First-principles data

- tetragonal cesium tetrafluoroargentate(III) (CsAgF4) [No. 140]: r2SCAN meta-GGA net moment 0.00 μB/atom
- monoclinic Sn2ZrF8 [No. 12]: r2SCAN+rVV10 density 4.34 g/cm³, energy above competing phases 48 meV/atom, cohesive energy 4.96 eV/atom
- GaBPSb [P3m1], -1.5% uniaxial strain along [0001]: DFT (PBEsol) elastic constant C33 253.9 GPa, elastic constant C44 47.55 GPa, energy relative to the unstrained cell 3.426 meV/atom, Poisson's ratio (Hill average) 0.224, longitudinal speed of sound in a polycrystal 5.981 km/s, transverse speed of sound in a polycrystal 3.566 km/s
- orthorhombic Sn3MgO4 [No. 38], sheet, 1-layer slab: PBE+D3(BJ) cleavage energy 0.48 J/m2
- monoclinic CoNiF5 [No. 5]: r2SCAN+U largest atomic moment 3.05 μB, magnetisation 0.00 T, lead of parallel spins over the best other order -63 meV per magnetic atom
- L21 AlRu2Ti, constrained to the WRu2Al lattice: PBE+SOC computed band gap 0.00 eV
- monoclinic In4N2S3 [No. 12]: HSE06 hybrid DFT computed band gap 1.31 eV
- CsPaSe3 [Pm-3m]: r2SCAN+rVV10 density 6.02 g/cm³
- zinc-blende beryllium selenide [No. 216]: DFT (PBE) hole mass (harmonic mean over directions) 0.359 m_e
- rhombohedral RuAlBi2O6 [No. 146], superlattice period 2 + 2: DFT (PBE) largest spin moment on one atom 0.827 μB
- rhombohedral Sn4CdTe5 [No. 166]: r2SCAN+rVV10 volume 30.9 Å³/atom
- β-titanium trichloride: r2SCAN linear response Curie-Weiss temperature by linear response -549 K, mean-field Néel temperature by linear response 726 K
- tetragonal CsBrF [No. 123]: r2SCAN meta-GGA density 4.14 g/cm³, energy above competing phases 42 meV/atom, cohesive energy 2.89 eV/atom
- K2NiF4-type MoSr2O4, biaxially strained by +1.6% in the (100) plane, cell otherwise fixed: DFT (PBEsol) (remark: doubtful) energy relative to the unstrained cell 7.583 meV/atom
- tetragonal CdKAs [No. 129]: HSEsol computed band gap 0.79 eV
- hexagonal YBaKCl6 [No. 174]: r2SCANh computed least direct gap 5.63 eV, density 3.44 g/cm³
- solid solution of 25 mol% GaAs in GaP, Be-doped at a level of 10^19.3 cm⁻³, grown under hydrogen (10^−1 bar, 1000 °C, anion share 0.5) and thermally annealed at 475 °C: HSE (33% exact exchange) defect energies in mass action (remark: in holes, at the solubility limit) log10 of the doping limit per cm³ 19.59
- zinc-blende gallium arsenide, shear strain of +4.5% between the [110] and [001] directions: DFT (PBEsol) lowest optical phonon at the zone centre (negative if imaginary) 261.2 cm⁻¹
- monoclinic IrBiLaO6 [No. 4]: r2SCAN meta-GGA largest atomic moment 1.00 μB, magnetisation 0.00 T, lead of parallel spins over the best other order -68 meV per magnetic atom
- wurtzite indium phosphide [No. 186]: GW (G0W0@LDA) computed band gap 1.20 eV; vs measured: InP (P63mc): band gap 1.42 eV (nanostructure, 300 K, photoluminescence)
- monoclinic AlMgF5 [No. 15]: r2SCAN, of the electrons alone, at long wavelengths birefringence 0.013, refractive index 1.389
- monoclinic LaLi8C [No. 12], spin-restricted: r2SCAN meta-GGA energy of formation -0.03 eV/atom
- TmAsS [Pnma]: r2SCAN meta-GGA volume 19.9 Å³/atom
- rock-salt sodium iodide, at 1 GPa: PET-OMAD-S (machine-learned potential) volume 31.1 Å³/atom; vs measured: NaI (Fm-3m) at ambient pressure: volume 33.90 Å³/atom (diffraction)